DFT results

When AgAuNiBi in P3m1 is calculated with PBEsol+DMFT, the electronic specific heat coefficient Cel/T is 5.524 mJ/(mol K²).
We ran PBEsol+DMFT on RhCu3Ag2 in Amm2 and found that its electronic specific heat coefficient Cel/T is 5.256 mJ/(mol K²).
We ran r2SCAN meta-GGA on Ga2B4N3P3 in C222 and found that its softest optical mode frequency at q = 0 (negative if unstable) is 134.2 1/cm, its directionally averaged linear coefficient of thermal expansion (CTE) at room temperature is 4.468 ppm/K, its overall Grueneisen parameter (T = 300 K) is 1.024, its constant-pressure heat capacity at room temperature is 189.1 J/(mol K) and its S_298.15 is 147.5 J/(mol K).
When TaNbGaC in P-3m1 is calculated with r2SCAN meta-GGA, the convex hull distance ΔE_hull is 11 meV/atom, the E_coh is 6.80 eV per atom, the N(EF) is 0.39 per eV per atom, the Sommerfeld parameter γ from the bare DOS at EF is 3.68 mJ/(mol K²), the calculated density is 10.32 g/cm3 and the formation enthalpy with spin-orbit coupling is -0.593 eV per atom.
We ran r2SCAN meta-GGA on Mn3Al4 in C2/m and found that its convex hull distance ΔE_hull is 121 meV/atom, its E_coh is 3.62 eV per atom, its N(EF) is 0.53 per eV per atom, its Sommerfeld parameter γ from the bare DOS at EF is 8.68 mJ/(mol K²) and its calculated density is 4.49 g/cm3.
When Hf3SnO8 in P-43m is calculated with r2SCAN meta-GGA, the softest optical mode frequency at q = 0 (negative if unstable) is 113.2 1/cm, the directionally averaged linear coefficient of thermal expansion (CTE) at room temperature is 7.122 ppm/K, the overall Grueneisen parameter (T = 300 K) is 1.839, the constant-pressure heat capacity at room temperature is 227.6 J/(mol K) and the S_298.15 is 230.8 J/(mol K). As measured, Hf3SnO8 (alloy, Pbcn) has a linear thermal expansion coefficient of 4 10⁻⁶/K (303 to 1073 K, approximate mean over 30 to 800 degC).
When Ba2NiPt6P in R-3m is calculated with r2SCAN meta-GGA, the convex hull distance ΔE_hull is 51 meV/atom, the E_coh is 5.32 eV per atom, the N(EF) is 0.44 per eV per atom, the Sommerfeld parameter γ from the bare DOS at EF is 10.3 mJ/(mol K²), the calculated density is 12.31 g/cm3 and the formation enthalpy with spin-orbit coupling is -0.669 eV per atom.
We ran r2SCAN meta-GGA on Y3Co2 in Cmmm and found that its convex hull distance ΔE_hull is 42 meV/atom, its E_coh is 4.41 eV per atom, its N(EF) is 0.46 per eV per atom, its Sommerfeld parameter γ from the bare DOS at EF is 5.40 mJ/(mol K²) and its calculated density is 5.44 g/cm3. In experiments on Y3Co2 (Pnnm), the density is 5.58 g/cm³ (single crystal, X-ray density, X-ray diffraction).
When Pd8Cu3 in C2/m is calculated with r2SCAN meta-GGA, the convex hull distance ΔE_hull is 12 meV/atom, the E_coh is 4.10 eV per atom, the N(EF) is 1.11 per eV per atom, the Sommerfeld parameter γ from the bare DOS at EF is 28.7 mJ/(mol K²) and the calculated density is 11.16 g/cm3.
We ran r2SCAN meta-GGA on Y3NiSn5 in P-62m and found that its convex hull distance ΔE_hull is 107 meV/atom, its E_coh is 4.26 eV per atom, its N(EF) is 0.63 per eV per atom, its Sommerfeld parameter γ from the bare DOS at EF is 13.41 mJ/(mol K²), its calculated density is 6.94 g/cm3 and its formation enthalpy with spin-orbit coupling is -0.562 eV per atom.
We ran r2SCAN meta-GGA on Sc4AuGa3 in P4/mmm and found that its convex hull distance ΔE_hull is 40 meV/atom, its E_coh is 4.19 eV per atom, its N(EF) is 0.53 per eV per atom, its Sommerfeld parameter γ from the bare DOS at EF is 10.00 mJ/(mol K²), its calculated density is 6.44 g/cm3 and its formation enthalpy with spin-orbit coupling is -0.697 eV per atom.
We ran PBEsol+DMFT on Ti4AsSiN2 in P-6m2 and found that its electronic specific heat coefficient Cel/T is 9.408 mJ/(mol K²).
We ran r²SCAN+U, harmonic on AlTiO2(BO3) in P21/c and found that its S_vib (298 K, r2SCAN+U) is 99.2 J/(mol K), its wavenumber of the softest cell-doubling mode from r²SCAN+U (negative when imaginary) is 63 1/cm, its upper limit over lower limit of the lowest-frequency gap in the r2SCAN+U phonon spectrum (set to 1 without a gap) is 1.07, its r2SCAN+U maximum zone-center phonon frequency without the nonanalytic correction is 1262 1/cm, its largest imaginary phonon frequency (r2SCAN+U, reported as negative, 0 if none) is 0 1/cm and its softest zone-centre optic mode frequency (r²SCAN+U, negative when imaginary) is 76 1/cm.
When CoPd2Zn in P4mm (+0.75% biaxial strain in the (001) plane) is calculated with PBEsol+DMFT, the electronic specific heat coefficient Cel/T is 57.04 mJ/(mol K²).
We ran r2SCAN meta-GGA on LaFe6Al6 in Immm and found that its convex hull distance ΔE_hull is 53 meV/atom, its E_coh is 4.37 eV per atom, its N(EF) is 0.49 per eV per atom, its Sommerfeld parameter γ from the bare DOS at EF is 14.9 mJ/(mol K²) and its calculated density is 5.50 g/cm3.
We ran r2SCAN meta-GGA on Ti9Nb4Al11 in Cmmm and found that its convex hull distance ΔE_hull is 59 meV/atom, its E_coh is 4.84 eV per atom, its N(EF) is 0.52 per eV per atom, its Sommerfeld parameter γ from the bare DOS at EF is 29.5 mJ/(mol K²) and its calculated density is 4.62 g/cm3.
We ran r²SCAN, harmonic on Tl3InSb2Te2Se4 in P-3m1 and found that its band-edge frequency ratio f_upper/f_lower of the first phononic bandgap calculated with r2SCAN (1 if no gap exists) is 1, its r2SCAN ZPE is 15.3 meV/atom and its entropy of lattice vibrations at 298 K at the r2SCAN level is 617 J/(mol K).
When MgGaN in P4/nmm is calculated with r2SCAN meta-GGA, the convex hull distance ΔE_hull is 70 meV/atom, the E_coh is 3.70 eV per atom, the N(EF) is 0.09 per eV per atom, the Sommerfeld parameter γ from the bare DOS at EF is 0.60 mJ/(mol K²) and the calculated density is 4.78 g/cm3.
When MgSiN2 in P3m1 is calculated with GGA-PBEsol, the S_298.15 is 47.76 J/(mol K).
We ran r2SCAN meta-GGA on Sc7P3 in P63mc and found that its convex hull distance ΔE_hull is 9 meV/atom, its E_coh is 4.90 eV per atom, its N(EF) is 0.56 per eV per atom, its Sommerfeld parameter γ from the bare DOS at EF is 13.2 mJ/(mol K²) and its calculated density is 3.42 g/cm3.
We ran PBEsol+DMFT on Ti3Sn in Pm-3m and found that its electronic specific heat coefficient Cel/T is 18.464 mJ/(mol K²).
When Ac2VN3 in C2/c is calculated with r2SCAN meta-GGA, the convex hull distance ΔE_hull is 0.0 meV/atom, the E_coh is 5.69 eV per atom, the N(EF) is 0.45 per eV per atom, the Sommerfeld parameter γ from the bare DOS at EF is 6.30 mJ/(mol K²), the calculated density is 9.05 g/cm3 and the formation enthalpy with spin-orbit coupling is -1.343 eV per atom.
We ran r2SCAN meta-GGA on La2NiB10 in Pbam and found that its convex hull distance ΔE_hull is 0.0 meV/atom, its E_coh is 6.35 eV per atom, its N(EF) is 0.17 per eV per atom, its Sommerfeld parameter γ from the bare DOS at EF is 5.3 mJ/(mol K²) and its calculated density is 5.45 g/cm3.
When a (100)-cut slab of CrP2 (about 7 Å thick) is calculated with PBEsol+DMFT, the electronic specific heat coefficient Cel/T is 4.947 mJ/(mol K²).